Crystal, Symmetry, Case, lab value, Functional, Remark, Result
SrB2S4, #14, "vacancy on the B sublattice, at (0.47, 0.58, 0.57) on a 4e lattice site", -, r²SCAN with HSE06 band edges, further charges may be stable, "ZPL of the conduction-band-to-defect transition (initial charge state -2) 1.46 eV; Franck-Condon shift d_FC for capture of an electron by a center of charge -2 0.77 eV; mean energy of the phonons coupled to electron capture by a center of charge -2 37 meV; HR factor S, lower limit (e⁻ capture, charge state -2) 20.9; classical barrier for nonradiative electron capture in the -2 charge state 0.15 eV; luminescence peak if a centre of charge -2 captures an electron radiatively 0.68 eV"
CuPtTb2, #26, -, -, DFT (r2SCAN), -, atomic volume 21.8 Å³ per atom
CsIO3, #160, -, band gap = 4.2 eV (powder), revTPSS, -, calculated bandgap 3.14 eV
Cr2CaO4 spinel, -, -, -, r²SCAN+SOC, -, Cr orbital moment for magnetization along the a axis -0.025 Bohr magnetons
Ga2Ag2Te3Se, #5, holes, -, r²SCAN+SOC, "The undoped crystal's own electrons and holes change the coefficient by 10 μV/K or more up to 10¹⁸ per cm³ at 900 K, and the second set's often at heavier doping and lower temperature too. Those values hang on the gap, and on giving electrons and holes the same relaxation time. r2SCAN usually makes a gap too narrow. HSE06 gives these bands a gap of 1.11 eV", "S (600 K, doping 1e+18 cm⁻³) 529 uV/K; S (600 K, doping 1e+19 cm⁻³) 339 uV/K; S (600 K, doping 1e+20 cm⁻³) 181 uV/K; S (600 K, doping 1e+21 cm⁻³) 72 uV/K"
PtZnSr3O6, #167, Pt-on-Zn antisite defect, -, r²SCAN with HSE06 band edges, -, unpaired electron count at charge +2 0.00; unpaired electron count at charge +1 1; unpaired electron count at charge 0 0.00; unpaired electron count at charge -1 1; unpaired electron count at charge -2 0.00
Ti3N2, #164, -, -, hybrid DFT (HSE06), -, largest absolute integrated magnetization in any Ti atomic sphere 0.48 Bohr magnetons
trigonal GeO2 (10-10) on top of monoclinic ScAl3N4 (010) [wurtzite (11-20)], -, -, -, r²SCAN+rVV10, -, shortest interatomic distance across the interface 1.81 Å; interface dipole 2.16 eV
TiCu2Te3, #12, "F incorporated on the Te sublattice, Wyckoff position 4i (0.42, 0, 0.64), at the chemical potential limit that most favours the defect", -, r²SCAN with HSE06 band edges, further charges may be stable, formation energy with the Fermi level at midgap 1.65 eV
TiLaS3, #62, -, -, DFT (r2SCAN), -, bulk modulus K 84 GPa
RhNi2Mg3, #164, -, -, DFT (r2SCAN), -, ⟨q_Bader⟩(Mg) 1.57 e; ⟨q_Bader⟩(Ni) -1.33 e; ⟨q_Bader⟩(Rh) -2.04 e
InBiTe2, #160, holes, -, r²SCAN+SOC, "The undoped crystal's own electrons and holes change the coefficient by 10 μV/K or more up to 10²⁰ per cm³ at 300 K, up to 10²⁰ at 600 K and up to 10²⁰ at 900 K, and the second set's often at heavier doping and lower temperature too. Those values hang on the overlap, and on giving electrons and holes the same relaxation time. r2SCAN can close a real gap. HSE06 gives these bands no gap", maximum PF/τ at 900 K with a Seebeck coefficient of at least 100 μV/K in magnitude 78 ×10¹⁰ W/(m K² s)